Crystal; Space group; System; Theory; Remark; Work function [eV]; expt.
Sb; -; (10-11) film, about 11 Å thick, with Bi for the outermost Sb; PBE+D3(BJ); doubtful: a label or description may not fit the structure that was computed; 4.03; -
B1 Nb1 Ni1(130) surface; Cmcm; spin-paired calculation; r2SCAN; -; 4.55; -
AuNiSn; I4/mmm; (001) surface, 6.3 Å film; LDA; -; 4.71; -
costibite (cobalt antimony sulfide); -; (110) surface, spin-paired calculation; r2SCAN+rVV10; -; 4.78; -
MoAlB MAB phase(001) surface; -; 7.7 Å thick film; PBEsol; -; 4.43; -
dhcp lanthanum(10-12) surface; -; -; PBE; -; 2.92; La (P63/mmc): work function 3.3 eV (thermal work function)
ScSb3Se2Te4; -; Sn substituting for Sb (site 2 of 3) in a sheet, 1 in 6; WC; doubtful; 4.86; -
Se1 Te1(100) surface; C2; 5.6 Å thick film; PBEsol; -; 5.46; -
C1 I1 Y1; -; atomically thin sheet, +1.5% uniaxial strain along the shortest lattice vector; PBEsol; -; 4.44; -
Ir1 W1(101) surface; P4/mmm; -; PBE; -; 5.19; -
TaS2 (tantalum disulfide); R-3m; atomically thin sheet, 2 ML; optB88-vdW; -; 5.33; TaS2 (P63/mmc): work function 5.6 eV
ReRu; R-3m; (10-10) surface, 6.3 Å film; vdW-DF-C09; -; 4.50; -
RhAl3; P4/mmm; (110) surface, 8.1 Å film; r2SCAN; -; 4.60; -
Ga1 Ge1 Li1(110) surface; F-43m; -; r2SCAN+rVV10; -; 3.70; -
Ag; Fm-3m; (001) surface, 12.4 Å film; RPBE+D3; -; 4.02; work function 4.64 eV (fcc, single crystal, (001) face)
S2 Se2 Sn1 Zr1; P2/m; atomically thin sheet, 2 ML; PBE+D3(BJ); -; 6.11; -